Benchmark for AgTaO(SeO3)2 (Cmcm)

Volume. Calculations give 14.28 Å³/atom with HSE06+D3, 14.26 Å³/atom with MACE-MPA-0+D3(BJ) (machine-learned potential), 13.79 Å³/atom with r²SCAN+D3(BJ), 13.72 Å³/atom with r²SCAN+rVV10 and 13.96 Å³/atom with rev-vdW-DF2. Measurements give 13.96 Å³/atom (293 K, diffraction).

Band gap. Calculations give 3.84 eV with HSE06+D3, 3.70 eV with hybrid DFT (HSE06), 2.09 eV with DFT (LDA), 2.09 eV with rev-vdW-DF2, 2.49 eV with r²SCAN-L, 2.51 eV with r²SCAN+rVV10, 4.27 eV with HSE12 and 2.44 eV with r²SCAN+D3(BJ). Measurements give 3.55 eV (powder, 295 K, diffuse reflectance).